Calculated properties

Au (gold) was studied in PBE, where its density of states within about 0.2 eV of the Fermi energy equals 0.282 states/eV per atom, its Fermi velocity averaged over the Fermi surface equals 13.46 10⁵ m/s, its isotropically averaged Drude plasma energy equals 8.980 eV and its ρ × λ (directional average) equals 8.347 10⁻¹⁶ Ω m². In experiments on Au (Fm-3m), the plasma energy is 9 eV (Drude, interband term separate).
Within PBEsol, inverse perovskite LiSrH3 in Pm-3m is found to have an E_form of -0.6 eV atom⁻¹.
Within PET-OMat-S (machine-learned potential), the (010) surface of NiSi (nickel monosilicide) in Pmmn (9.8 Å thick) is found to have a specific surface energy of 1.6 J/m2.
Within r2SCAN+rVV10, KTlCl4 in I41/a is found to have an E_form of -1.4 eV atom⁻¹.
Within PBEsol, PdAuSnSb in P3m1 is found to have a lattice parameter a of 4.216 Å, a unit-cell edge length c of 5.538 Å, a crystallographic density D_x of 10.59 g/cm³ and a mean NN distance of 2.752 Å.
The (110) surface of Ca2PrMg4Ge4 in Immm was studied in r²SCAN, where its electron work function equals 2.2 eV.
Within PBE, ordered Ge0.5Si0.5O2 in I41/a (using the ZrSiO4 cell parameters) is found to have a calculated energy band gap of 0.8 eV.
Within r²SCAN, KTlU2O6 in Fm-3m is found to have a magnetic moment of 0.0 μ_B/atom.
Co4O(PO4)2Cl in P-1 was studied in r2SCAN+U, where its calculated smallest direct band-gap energy E_g,dir equals 1.70 eV.
Within r²SCAN, AcOsSi in P4/nmm is found to have a magnetic moment of 0.0 μ_B/atom.
Within r2SCAN+U, K2Co2O5 in R32 is found to have a crystallographic density D_x of 2.73 g/cm³.
W3Ta in P42/mmc (on the lattice of W3Mo) was studied in PBEsol, where its mean NN distance equals 2.582 Å and its avg. NN distance at the Ta site (14 neighbors) equals 2.922 Å.
Within r2SCAN, of the electrons alone, at long wavelengths, YB3O6 (yttrium metaborate) in P-6c2 is found to have a refractive index of 1.499 and an optical birefringence of 0.019.
Within r2SCAN+D4, 1T-platinum diselenide in P-3m1 is found to have a volume of 22 A^3/atom. When PtSe2 (P-3m1) is measured, the volume is 20.18 Å³/atom (diffraction).
Within VASP (PBEsol with hybrid band edges), MoTe2, doped with 10^19.5 cm⁻³ Nb, grown at 650 °C with anion share 0.3 is found to have a log₁₀ of the free-hole density n_h in cm⁻³ of 18.91, an acceptor binding energy of 0.110 eV and a chemical-potential supersaturation of -0.471 eV.
KMgAs in P63/mmc was studied in PBE, where its calculated energy band gap equals 0.7 eV.
bct tin in I4/mmm was studied in PBE, where its volume equals 28 A^3/atom. Experimentally, Sn (I4/mmm) has a volume of 29.51 Å³/atom (diffraction).
ordered Mg0.5Zn0.5Se in R-3m was studied in WC, where its calculated minimum direct band gap equals 0.635 eV.
Within r2SCAN+rVV10, KInCl in P4/nmm is found to have a magnetic moment of 0.0 μ_B/atom.
Within PET-MAD-S 1.6+D3(BJ) (machine-learned potential), a freestanding sheet of ScHO2 in Cmc21 (thickness of 2 layers) is found to have a cleavage energy of 0.9 J/m2.
Within r²SCAN, δ-zinc chloride is found to have a crystallographic density D_x of 2.92 g/cm³, a signed distance to the hull of all other phases (positive above) of -746 meV/atom and an E_coh of 2.74 eV atom⁻¹. As measured, it has a density of 2.98 g/cm³ (δ, calculated from lattice parameters). As measured, ZnCl2 (phase not stated) has a cohesive energy of 2.67 eV per atom.
δ′-NbN in P63/mmc (+1% biaxial strain in the (0001) plane) was studied in PBE, where its frequency of the lowest Γ-point optical mode (negative values denote imaginary frequencies) equals 158.5 cm⁻¹.
ZnTe in F-43m (-0.5% biaxial strain in the (110) plane) was studied in HSE06, where its calculated energy band gap equals 2.3 eV. As measured, unstrained ZnTe (zincblende, F-43m) has a band gap of 2.3 eV.
Within Tersoff (force field), zinc-blende silicon carbide (+1% uniaxial strain parallel to [001]) is found to have an energy relative to the unstrained structure of 0.984 meV/atom and a σ_uniaxial (tensile > 0) of 3.061 GPa.